Simulation summary

| formula | symmetry | system | method | remark | result | measured |
|---|---|---|---|---|---|---|
| Li₇Cu | #69 | in the unit cell of Au₇Cu | DFT (r2SCAN) | - | mean nearest-neighbor separation 2.692 angstrom; mean distance d_avg of the 12 nearest atoms from the Li site 2.893 angstrom | - |
| Y₂MoO₃(SeO₃)₃ | #2 | H interstitial | r2SCAN with HSE06 band edges | - | trap level E_t − E_v (+1/0) 2.82 eV; trap depth E_c − E_t (+1/0) 1.36 eV; trap level E_t − E_v (0/−1) 3.42 eV; trap depth E_c − E_t (0/−1) 0.77 eV | - |
| Ti₂V₂Co(110) slab | #139 | - | RPBE | on (110), next to Ti and V, at a higher saddle than the lowest, with the bond at 1.80 Å | transition-state energy E_TS for dissociative adsorption of N₂ with the RPBE functional -1.71 eV | - |
| HfAt₄ | #2 | - | r2SCAN+D3(BJ) | - | lattice parameter along the a axis 7.293 angstrom; b lattice parameter 8.221 angstrom; lattice parameter c 8.223 angstrom | - |
| SrNi₂P₄ | #70 | - | DFT (r2SCAN) | - | E_form -0.73 eV/atom | - |
| Er₇FeI₁₂ | #148 | - | r2SCAN+rVV10 | - | electron effective mass m_n* (density of states) 3.1 m_e; effective density of states in the conduction band at 300 K 1.3e+20 cm⁻³; gap to the next-higher conduction band in the same spin channel 0.12 eV; separation between E_c↑ and E_c↓ 0.13 eV; m_h 1.8 m_e; m_h* (DOS) 2.3 m_e | - |
| Cd3Sn3S2Se4 | P-3m1 | - | DFT (PBEsol) | - | lowest zone-center optical phonon frequency (negative if imaginary) 37.76 cm-1 | - |
| wurtzite MgTe | P63mc | - | r2SCAN+rVV10 | - | mean atomic volume 33.4 Å³/atom | volume = 33.00 Å³/atom (diffraction) |